DFT results

[r²SCAN shifted to the HSE06 gap] Mg3 N6 Np1 Zr2 (space group C2/m): long-wavelength refractive index = 2.93, ion-clamped dielectric constant = 8.60, refractive index at 589 nm = 2.76, birefringence in the long-wavelength limit = 0.573, double refraction for 589 nm light = 0.353, E_onset (direct absorption, α = 1/μm) = 1.27 eV
[r²SCAN] CsLiMoO4 (space group F-43m): average electronic permittivity εel = 2.46; vs experimental value: electronic permittivity = 2.47 (from refractive indices by prism coupling, on a single crystal)
[r²SCAN] Ga1 Ni2 Tm6 (011) (space group Immm), terminated by half a plane of Ga over Tm: half the trace of the surface stress tensor (tensile positive) = 0.8 N/m
[r²SCAN] CrPd6In (space group P4/mmm): rigidity modulus = 49.0 GPa, E-modulus = 134 GPa, Poisson ratio = 0.36, mass density = 10.9 g/cm3, B = 163 GPa, universal anisotropy = 1.8